Computed values

Crystal  Space group  Method  Average volume per atom [Å³ per atom]  experiment
Cs2NaAsO4  P21/m  r²SCAN  19.3  volume = 19.27 Å³/atom (diffraction)
rhombohedral Ca4N2HBr  R-3m  SCAN  18.1  -